Calculated properties

At the Stillinger-Weber (force field) level, ZnSe (+1.5% equibiaxial strain in (001)) shows an elastic strain energy of 2.997 meV/atom and an average in-plane normal stress (+ tensile, − compressive) of 1.427 GPa.

According to DFT (r2SCAN), orthorhombic NaAuSn (Pnma, #62) has a crystal density of 8.04 g/cm^3, a formation energy with respect to competing phases of -36 meV/atom, a crystal binding energy relative to isolated atoms of 2.97 eV/atom and a Fermi-level density of states of 0.23 per eV per atom.

When MgI2 (P-3m1) is measured, the density is 4.43 g/cm³ (observed density) and the cohesive energy is 2.52 eV per atom (heats of formation). At the r2SCAN+rVV10 level, CdI2-type MgI₂ shows a crystal density of 4.49 g/cm^3, a formation energy with respect to competing phases of -654 meV/atom and a crystal binding energy relative to isolated atoms of 2.80 eV/atom.

At the r2SCAN, from the optical spectrum level, tetragonal LiGe (I4₁/amd, #141) shows a ħω_p (Drude) of 6.75 eV.

According to DFT (r2SCAN), Li2HgO2 (I4/mmm) has a cell volume per atom of 14.0 Å³/atom.

When AuY (Pm-3m) is measured, the volume is 22.54 Å³/atom (diffraction). According to PET-OMat-S (machine-learned potential), CsCl-type AuY has a cell volume per atom of 23.4 Å³/atom.

Experimentally, BaS (Fm-3m) has a static permittivity of 11.3. According to DFT (LDA), rock-salt BaS (Fm3̄m, #225) has a low-frequency dielectric constant of 14.2.

At the PET-OMat-S (machine-learned potential) level, cubic V (Im3̄m, #229) (uniaxial strain ε = +0.5% along [001]) shows an elastic strain energy of 0.139 meV/atom and a uniaxial stress (tension positive) of 0.680 GPa.

In the lab, AlAs (zincblende, F-43m) at ambient pressure shows an electron mass of 0.35 m_e (X minimum). According to rVV10, AlAs (pressure: 0.5 GPa) has an electron effective mass of 0.32 m_0.

According to hybrid DFT (HSE06), orthorhombic YAcS₃ (Pnma, #62) has a computed minimum vertical gap between the valence and conduction bands of 1.68 eV.

According to r2SCAN+rVV10, elpasolite-type K₂NaGaF₆ (Fm3̄m, #225) has a low-frequency dielectric constant of 6.6.

At the DFT (r2SCAN) level, rhombohedral RbK₂Au₃P₂ (R3̄m, #166) shows a cell volume per atom of 27.4 Å³/atom.

At the r2SCAN+rVV10 level, monoclinic Li₂AgP (C2/c, #15) shows a computed minimum vertical gap between the valence and conduction bands of 0.44 eV.

Experimentally, unstrained CdTe (zincblende, F-43m) has a hole mass of 0.66 m_e. According to DFT (LDA), CdTe (+0.5% equibiaxial strain in (001)) has a mh* (harmonic average over directions) of 0.126 m_0, an elastic strain energy of 0.189 meV/atom and an average in-plane normal stress (+ tensile, − compressive) of 0.222 GPa.

According to DFT-PBEsol, tetragonal CaTl₂Pb (I4/mmm, #139) (wavelength: 633, thickness: 10) has a minimum ħω_p over polarizations of 5.53 eV, a spectral reflectance at 633 nm of 76 %, a plasmonic quality factor −ε1/ε2 at 633 nm of 1.06, a lightness L* of 89, a CIELAB a* of -1 and a colour coordinate b* of 3.

At the DFT-PBEsol level, Mg3CdO4 (Pm-3m) shows a transverse elastic wave velocity in the polycrystal of 4.298 km s⁻¹ and a Debye temperature (elastic) of 646.8 K.